Crystal & Symmetry & System & measured & Functional & Remark & Theoretical Eg [eV] \\
\hline
CdMgHgZnS4 & #5 & - & - & HSE12 & - & 2.7 \\
Ti4NbWAl6 intermetallic & #12 & - & - & HSE06 & - & 0.0 \\
strontium cobalt iridium oxide (SrCoIrO6) & #149 & - & - & HSE06 & - & 0.9 \\
lead(II) oxide & #62 & -2% biaxial strain in the (100) plane & unstrained PbO (phase not stated): band gap = 2.76 eV & r2SCAN+rVV10 & - & 2.0 \\
Ba3Te2O9 & R-3c & - & - & HSE06 & - & 4.5 \\
Na2MgZrS4 & P2/m & - & - & HSE06 & - & 2.0 \\
potassium magnesium fluoride (K3Mg2F7) & #139 & -3% biaxial strain in the (001) plane & - & r2SCAN0 & - & 10.6 \\
Ba2CuAl intermetallic & #160 & - & - & r2SCAN+rVV10 & - & 0.0 \\
C7H6N2S2 & P21/c & - & - & HSE06 & - & 3.5 \\
Sn3Se2Cl2 & #12 & - & - & HSE06 & - & 1.0 \\
lanthanum iridium palladium arsenide (LaIrPdAs2) & #129 & - & - & HSE06 & - & 0.0 \\
Rb6Br5F & #12 & - & - & HSE06 & - & 5.5 \\
calcium tetraboride & #62 & - & - & HSE06 & - & 0.3 \\
rubidium cadmium arsenide (Rb2Cd5As4) & #63 & - & - & HSE06 & - & 0.4 \\
thulium yttrium nitride (TmY2N3) & #164 & - & - & HSE06 & 4f levels left out & 1.1 \\
montroydite (HgO) & Pnma & -1.6% uniaxial strain along [010] & unstrained HgO (Pnma): band gap = 2.21 eV (300 K) & DD-r2SCANH & - & 2.3 \\
RbCd2PuCl8 & P-1 & - & - & r2SCAN+rVV10 & - & 1.0 \\
scandium hafnium oxide (Sc2HfO5) & #15 & on the lattice of Lu2HfO5 & - & HSE06 & - & 5.6 \\
K2HgSiSe4 & #121 & -2.4% uniaxial strain along [001] & - & M11 & - & 7.2 \\
UPSe & P4/nmm & - & - & TASK & - & 0.0 \\
yttrium ruthenium selenide (Y6RuSe5) & #12 & - & - & r2SCAN & - & 0.0 \\
ordered In0.5Ga0.5As & #156 & - & In0.5Ga0.5As (alloy): band gap = 0.8 eV (polycrystal, 100 K, direct, n = 5e16 to 2.5e18 cm-3, photoconductivity) & HSE06 & - & 0.5 \\
zircon-type scandium phosphate & - & - & optical gap = 7.5 eV (powder, exciton peak in VUV luminescence excitation spectrum) & vdW-DF-cx & - & 4.5 \\
BaSe3 & P-421m & - & band gap = 1.6 eV (powder, optical absorption edge) & HSE06 & - & 1.9 \\
lithium yttrium hafnium selenide (Li3Y3HfSe8) & #166 & - & - & HSE06 & - & 2.1 \\
LiHfPtGa intermetallic & #216 & - & - & HSE12s & - & 1.7 \\
LiSiC & P-3m1 & - & - & HSE06 with spin-orbit coupling & - & 0.0 \\
AlB2-type manganese diboride & - & -0.75% uniaxial strain along [1-100] & unstrained MnB2 (P6/mmm): band gap = 0 eV (a metal, no gap) & HSE06 & - & 0.0 \\
CaAl2O4 & P21/c & - & - & HSE06 & - & 6.3 \\
rubidium sodium aluminum silicide (RbNaAl2Si2) & #99 & - & - & r2SCAN & - & 0.0 \\
V4Cr2C3S3 & #15 & - & - & HSE06 & - & 1.2 \\
copper chromium hafnium selenide (Cu2Cr3HfSe8) & #166 & - & - & HSE06 & - & 0.0 \\